At the HSE06 + spin-orbit coupling level, p-type conduction in PbAlO(BO3) (Pnma) shows a peak thermoelectric power factor per relaxation time at 300 K of 5.2 ×10¹⁰ W/(m K² s), a peak thermoelectric power factor per relaxation time at 600 K of 14 ×10¹⁰ W/(m K² s) and a peak thermoelectric power factor per relaxation time at 900 K of 23 ×10¹⁰ W/(m K² s).
At the DFT-r2SCAN level, Ca3ZnGe2 (Pnma) shows a formation energy from the elements of -0.64 eV per atom.
In the lab, GeTe (Fm-3m) shows a volume of 27.16 Å³/atom (diffraction). According to PET-OMAD-S (machine-learned potential), rhombohedral germanium monotelluride has a volume per atom of 26.1 Å3/atom.
At the DFT-r2SCAN level, luzonite AlGa3As4 (P-43m) shows a cell parameter a of 5.669 angstrom, a ρ of 4.884 g/cm³, an average nearest-neighbor distance of 2.453 angstrom and an average nearest-neighbor distance around Ga (CN = 4) of 2.456 angstrom.
According to r²SCAN+rVV10, KSnI2Br (P21/m) has an unsigned quadrupole coupling constant (QCC) of Br of 216 MHz and a highest ν_NQR(Br) of 109 MHz.
At the DFT-HSE06 level, Be2Ge2PAs3 (C2) shows a calculated largest gap near EF of 1.318 eV and a calculated energy separation between the highest filled and lowest empty states of 1.318 eV.
At the DFT-r2SCAN level, Mn5Ga6 (C2/m) shows a largest local spin moment inside an integration sphere of 3.54 μB.
According to DFT-r2SCAN, CeY3Ru3 (R3m) has a 5d-projected electron count per Ce site in the occupied bands of 2.7, a band center ε_5d − EF of occupied Ce states of -2.50 eV, a 4f-projected electron count per Ce site in the occupied bands of 1.1, a band center ε_4f − EF of occupied Ce states of -1.50 eV, a 4d-projected electron count per Y site in the occupied bands of 1.9 and a band center ε_4d − EF of occupied Y states of -2.02 eV.